{"formula": "wurtzite-stannite Cu2CdSiS4", "case": "at 7.5 GPa", "xc": "r2SCAN", "atomic volume [Å3/atom]": 17.7, "measured": "Cu2CdSiS4 (Pmn21) at ambient pressure: volume = 19.24 Å³/atom (diffraction)"}
{"formula": "Tl2ZnF4", "sg": "I4/mmm, #139", "case": "(001) in-plane biaxial strain of +1%", "xc": "PET-MAD-S 1.6 (machine-learned potential)", "atomic volume [Å3/atom]": 16.9}
{"formula": "Ca2Pd3O5", "sg": "Cmmm, #65", "xc": "r2SCAN", "atomic volume [Å3/atom]": 12.0}
{"formula": "FeGa2Si", "sg": "P63/mmc, #194", "case": "(0001) in-plane biaxial strain of -1.2%", "xc": "PBEsol", "atomic volume [Å3/atom]": 13.2}
{"formula": "V4Ru8Ga3Si", "sg": "Pmmm", "xc": "r2SCAN", "atomic volume [Å3/atom]": 13.2}
{"formula": "BSi2P", "sg": "I-42d", "case": "at 8 GPa", "xc": "r2SCAN", "atomic volume [Å3/atom]": 14.3}
{"formula": "V2TiSi2C5", "sg": "P3m1", "case": "+1% biaxial strain in the (0001) plane", "xc": "mBEEF", "atomic volume [Å3/atom]": 11.4}
{"formula": "NaTlCdS2", "sg": "C2/m, #12", "xc": "r2SCAN", "atomic volume [Å3/atom]": 26.1}
{"formula": "HfInBiSe", "sg": "P2, #3", "xc": "r²SCAN+rVV10", "atomic volume [Å3/atom]": 29.2}
{"formula": "Zr3Se3S", "sg": "Cm, #8", "xc": "r²SCAN+rVV10", "atomic volume [Å3/atom]": 21.8}
{"formula": "W9C", "sg": "C2/m, #12", "xc": "r2SCAN", "atomic volume [Å3/atom]": 14.9}
{"formula": "Li2PaPt2", "sg": "R-3m, #166", "xc": "r2SCAN", "atomic volume [Å3/atom]": 17.2}
{"formula": "Re4S4Te3Se", "sg": "R3m, #160", "case": "(0001) in-plane biaxial strain of +0.5%", "xc": "r2SCAN", "atomic volume [Å3/atom]": 21.2}
{"formula": "Rb3Ac3NpS8", "sg": "R-3m, #166", "xc": "r²SCAN+rVV10", "atomic volume [Å3/atom]": 33.5}
{"formula": "NiRhPd", "sg": "I4mm, #107", "xc": "r2SCAN", "atomic volume [Å3/atom]": 13.3}
{"formula": "NiAlTe", "sg": "R3m", "xc": "r²SCAN+rVV10", "atomic volume [Å3/atom]": 19.6}
{"formula": "La2CrIr3P4", "sg": "P-4m2, #115", "xc": "r2SCAN", "atomic volume [Å3/atom]": 17.2}
{"formula": "CaGd5Y2N8", "sg": "I4/mmm, #139", "xc": "r2SCAN", "atomic volume [Å3/atom]": 15.1}
{"formula": "Hf3ZrN", "sg": "Pm-3m, #221", "xc": "PBEsol", "atomic volume [Å3/atom]": 17.8}
{"formula": "MgCdCr4O8", "sg": "F-43m", "xc": "r²SCAN+U", "atomic volume [Å3/atom]": 10.9}
{"formula": "Hf3CoPt2Ge3", "sg": "Amm2", "xc": "SevenNet-l3i5 (machine-learned potential)", "atomic volume [Å3/atom]": 16.4}
{"formula": "Na4(O2)F6", "sg": "P-1, #2", "xc": "r2SCAN", "atomic volume [Å3/atom]": 13.2}
{"formula": "LiAlSnSe4", "sg": "I-4, #82", "xc": "HSE06", "atomic volume [Å3/atom]": 26.9}
{"formula": "Ba7LaIn4Ta4O24", "sg": "P-42m, #111", "xc": "r2SCAN", "atomic volume [Å3/atom]": 14.3}
{"formula": "IrCo5Ni", "sg": "Cmmm, #65", "xc": "MACE-MPA-0 (machine-learned potential)", "atomic volume [Å3/atom]": 11.5}
{"formula": "LiGe2N3", "sg": "Cmc21, #36", "xc": "r2SCAN", "atomic volume [Å3/atom]": 11.1}
{"formula": "CdCu2ZnO4", "sg": "Imm2, #44", "xc": "rev-vdW-DF2", "atomic volume [Å3/atom]": 13.0}
{"formula": "Nb3V3C2N4", "sg": "P3m1, #156", "xc": "MACE-MPA-0 (machine-learned potential)", "atomic volume [Å3/atom]": 10.0}
{"formula": "CsAgSiF6", "sg": "P312, #149", "xc": "r2SCAN", "atomic volume [Å3/atom]": 19.1}
{"formula": "CoAg4Al3", "sg": "R3m, #160", "case": "spin polarization neglected", "xc": "r2SCAN", "atomic volume [Å3/atom]": 15.5}
{"formula": "YIr2B2C", "sg": "I4/mmm, #139", "xc": "r2SCAN", "atomic volume [Å3/atom]": 12.5}
{"formula": "half-Heusler ZrRhSb", "xc": "MS0", "atomic volume [Å3/atom]": 20.5}